PBEsol gives Zn₂Mo (space group Cmcm) an atomic volume of 14.3 Å^3/atom.
LDA predicts that Nb (space group Im-3m) has an atomic volume of 17.2 Å^3/atom. Experiment gives Nb (Im-3m) a volume of 18.07 Å³/atom (diffraction).
MACE-MPA-0 (machine-learned potential) gives Al₄Hf₂Y (space group I4/mmm) (-0.8% (001) biaxial strain) an atomic volume of 19.6 Å^3/atom.
r2SCAN+rVV10 gives In₂K₃RbI₆ (space group C2/m) an atomic volume of 43.5 Å^3/atom.
r2SCAN+U gives BiMg30NiO32 (space group Pmmm) an atomic volume of 9.6 Å^3/atom.
r2SCAN+rVV10 gives beta-UO₄H₂ an atomic volume of 12.2 Å^3/atom. Experiment gives it a volume of 12.59 Å³/atom (diffraction).
B3LYP predicts that Li2Ti2NbPd2AuCdAl2 (space group Imm2) has an atomic volume of 16.5 Å^3/atom.
SevenNet-0 (machine-learned potential) predicts that Au₅Cu₃Sc₂Ca₆ (space group I4mm) has an atomic volume of 22.4 Å^3/atom.
r2SCAN predicts that ZrTaV2Ge2 (space group P4mm) has an atomic volume of 16.0 Å^3/atom.
r2SCAN gives C14 Laves phase Au₂K an atomic volume of 22.8 Å^3/atom. When it is measured, the volume is 22.34 Å³/atom (diffraction).
optB86b-vdW+U gives Pt₅La₂Si₂ (space group P4/mmm) an atomic volume of 18.6 Å^3/atom.
PBEsol predicts that ScGaAl2As4 (space group C2/m) has an atomic volume of 18.9 Å^3/atom.